Calculated properties

Within r2SCAN, monoclinic Ca₃Pd₇Ga₄ (No. 12) is found to have a partial DOS of Ca 3d states at E_F per eV and Ca atom of 0.18, a partial DOS of Pd 4d states at E_F per eV and Pd atom of 0.14, a partial DOS of Ga 4s states at E_F per eV and Ga atom of 0.047 and a partial DOS of Ga 4p states at E_F per eV and Ga atom of 0.38.
tetragonal HfZrTa₂Si₂ (No. 107) was studied in r2SCAN, where its unscreened Drude plasma energy equals 4.31 eV, its lowest bare plasma energy over all polarisations equals 3.67 eV, its first (lowest) plasmon energy equals 18.84 eV, its solar absorptance α_s (opaque) equals 44 %, its VLT (10 nm film) equals 22 % and its width of the hyperbolic frequency range equals 0.00 eV.
triclinic Ba₃Al₄O₉ (No. 2) (at 300 K) was studied in r2SCAN, where its lattice contribution to the thermal conductivity equals 2.6 W m-1 K-1, its monoisotopic lattice thermal conductivity equals 2.6 W m-1 K-1, its lattice thermal conductivity at a crystallite size of 100 nm equals 1.8 W m-1 K-1, its thermal diffusivity of the lattice equals 1.4 mm²/s, its volumetric specific heat at constant volume equals 1.91 MJ/(m³ K) and its C_v-weighted anharmonic phonon linewidth as % of frequency equals 2.0.
Within HSE06, orthorhombic In₂VO₅ (001) (No. 63) (10.3 Å film) is found to have a surface electron affinity of 4.18 eV.
Hf6C5O (C2/m) was studied in r2SCAN, where its atomic volume equals 12.4 Å^3/atom.
Ga5As5H5IBr4 (Cm) (gap: HSE06, wavelength: 589, thickness: 500) was studied in r²SCAN with spin-orbit coupling, by independent particles and with the shift to HSE06's gap (remark: rough), where its absorption coefficient at 589 nm with SOC equals 3.58 per μm.
Within PET-OMat-S (machine-learned potential), cubic SrAg₅ (No. 216) (at 1 GPa) is found to have a frequency of the lowest Γ-point optical mode (negative values denote imaginary frequencies) of 48.47 cm⁻¹.
Within r²SCAN+rVV10, RuP₂(101) [Pnnm] covered by NiO(100) [Fm3̄m] is found to have a W_sep of 1.37 J/m2, a minimum interfacial distance of 2.39 Å and a potential step due to the interface dipole of -0.77 eV.
Within r2SCAN, tetragonal TaPt₈ (No. 139) is found to have an ε_2^inter(0.5 eV) of 87, an ε_2^inter(0.75 eV) of 57, an ε_2^inter(1 eV) of 47, an ε_2^inter(1.25 eV) of 35, an ε_2^inter(1.5 eV) of 38 and an ε_2^inter(2 eV) of 25.
Within r2SCAN, rhombohedral Ca₃WO₆ (112̄0) (No. 148) (terminated by a half-occupied layer of O over Ca, CaO₂, 2 O, 2 W, 2 O, CaO₂, Ca, 2 O and 2 Ca and, on the other side, terminated by a half-occupied layer of O over 2 Ca, 2 O and Ca) is found to have a γ_avg of 1.01 J/m2, an energy of filled surface states above the top of the valence band of 0.43 eV and a mean tensile surface stress averaged over in-plane directions of 0.3 N/m.
Ti₃AlC₂(0001) [P6₃/mmc] on an InSb(110) [F4̄3m] substrate, coincidence cell 3 was studied in r²SCAN+rVV10 with HSE06 band edges (remark: this method failed a lab check: a barrier's change between two metals on one substrate), where its barrier height Φ_Bn equals -0.353 eV and its barrier height Φ_Bp equals 0.442 eV.
Within r2SCAN, ScRhIrIn (F-43m) is found to have a C11 of 258 GPa, a C12 of 140 GPa and a C44 of 102 GPa.
monoclinic V₂OH₂F₂ (No. 15) (+1.2% shear strain between [010] and [001]) was studied in HSE06, where its magnetic moment equals 0.57 μB per atom.
V6O5F19 (P1) was studied in r²SCAN+U+rVV10, where its atomic volume equals 11.9 Å^3/atom.
Within r²SCAN+rVV10, tetragonal MgZn₃Te₄ (No. 121) is found to have a C11 of 66.0 GPa, a C12 of 39.3 GPa, a C13 of 39.5 GPa, a C33 of 65.7 GPa, a C44 of 28.2 GPa and a C66 of 28.2 GPa.
Within HSE06, a missing oxygen atom in tetragonal Zn₂OS (No. 122) (remark: further charges may be stable) is found to have a transition level (+2/0) above E_v of 1.36 eV and a transition level (+2/0) below E_c of 1.20 eV.
Within r2SCAN, monoclinic Hf₂Zr₃TaN₆ (No. 12) is found to have a Hf-site V_zz of 1.26 ×10²¹ V/m², a (V_xx − V_yy)/V_zz at the Hf site of 0.15, a size of the Hf NMR quadrupolar coupling C_Q of 103 MHz, a Hf NQR frequency ν_NQR (highest line) of 22.0 MHz, a Ta-site V_zz of -1.11 ×10²¹ V/m² and a (V_xx − V_yy)/V_zz at the Ta site of 0.74.
tetragonal FeGa₃ (No. 136) (at 600 K) was studied in r2SCAN, where its lattice contribution to the thermal conductivity parallel to a equals 3.0 W m-1 K-1, its b-axis lattice thermal conductivity equals 3.0 W m-1 K-1 and its lattice thermal conductivity along the c axis equals 2.8 W m-1 K-1.
Within r²SCAN+D3(BJ), trigonal CaMn₂O₈ (No. 164) is found to have an atomic volume of 14.3 Å^3/atom.
Within r²SCAN+rVV10, amorphous Ag₁₉Ge₃₀Te₅₁ (remark: a learned potential made the glass; this method failed its lab check; its conductivities tend to be low) is found to have an Allen-Feldman thermal conductivity at 100 K of 0.155 W m-1 K-1, an Allen-Feldman thermal conductivity at 150 K of 0.162 W m-1 K-1, an Allen-Feldman thermal conductivity at 200 K of 0.164 W m-1 K-1, an Allen-Feldman thermal conductivity at 250 K of 0.165 W m-1 K-1, an Allen-Feldman thermal conductivity at 400 K of 0.167 W m-1 K-1 and an Allen-Feldman thermal conductivity at 500 K of 0.167 W m-1 K-1.
Within HSE06, Hg3MnTe4 (P-43m) is found to have a computed bandgap energy of 0.80 eV.
Sc2Pd4In3 (P-3m1) was studied in r2SCAN, where its formation energy from the elements equals -0.75 eV per atom.
P on S's site in RbCuGaAlS4 (C2/c) was studied in r²SCAN, against HSE06's band edges, where its energy of the defect's acceptor level (E_VBM = 0) equals 1.03 eV, its trap depth of the deepest defect level, relative to the nearest band edge equals 1.03 eV and its classical carrier capture barrier ΔE_b equals 1.66 eV.
Within r²SCAN with spin-orbit coupling in second variation, YFe3 (R-3m) is found to have a r2SCAN orbital moment on the atom with the largest magnetic moment of 0.036 Bohr magnetons.
SrCuZnF6 (C2) was studied in r2SCAN, where its splitting between the top valence band and the next same-spin band equals 0.00 eV and its separation of the valence-band edges of the two spin channels equals 0.74 eV.
Ir2Si on Si(111), with segregated P was studied in r²SCAN with HSE06 band edges (remark: this method failed its lab check), where its barrier height Φ_Bn equals 0.71 eV and its barrier height Φ_Bp equals 0.41 eV.
Within r²SCAN+rVV10 and r²SCAN, AgMg2InSe4 (Cm) is found to have a maximum e_33 over all directions of 0.60 C/m2, a longitudinal d_max of 12.8 pC/N, a largest shear piezoelectric modulus d of 18.1 pC/N, an abs(d_h) of 3.4 pC/N, a maximum longitudinal piezoelectric voltage coefficient g_33* of 135 mV m/N and a maximum thickness-mode electromechanical coupling coefficient k_t² of 5.2 %.
monoclinic Na₂U₂HfTe₆ (No. 12) was studied in r²SCAN+rVV10, where its U local moment equals 2.69 Bohr magnetons and its Hf local moment equals 0.14 Bohr magnetons.
Within r2SCAN, monoclinic Sr₂Sc₂O₅ (No. 12) is found to have a C44 of 67.9 GPa, a C55 of 18.8 GPa, a C66 of 85.8 GPa, a C15 of -20.7 GPa, a C25 of -19.0 GPa and a C35 of -22.4 GPa.
N-type conduction in orthorhombic Cu₂HgGeTe₂S₂ (No. 42) was studied in HSE06 + SOC, where its (S²σ/τ)_max at T = 300 K subject to abs(S) ≥ 100 μV/K equals 2.2 ×10¹⁰ W/(m K² s).
BC8 Si (at 1.5 GPa) was studied in LDA, where its atomic volume equals 17.5 Å^3/atom. Experiment gives Si (Ia-3) at ambient pressure a volume of 18.26 Å³/atom (diffraction).
Within r²SCAN+rVV10, orthorhombic As₂S₅ (No. 43) is found to have an atomic volume of 28.2 Å^3/atom.